crystal & space group & case & method & result & experiment \\
\hline
ZnSnAsSb & Cc & - & r2SCAN & atomic volume 28.3 Å³ per atom & - \\
Nb4RuAlC2 & P-6m2 & - & PET-OMat-S (machine-learned potential) & ΔE_f -0.43 eV/atom & - \\
CsCoC4O4 & I-4 & neutral missing Co atom, 40 atoms per supercell & r2SCAN & total spin magnetic moment of the cell 1 μ_B; maximum local spin moment 0.039 μ_B & - \\
RuAl & P213 & - & vdW-DF3-opt1 & atomic volume 13.9 Å³ per atom & RuAl (Pm-3m): volume 13.39 Å³/atom (diffraction) \\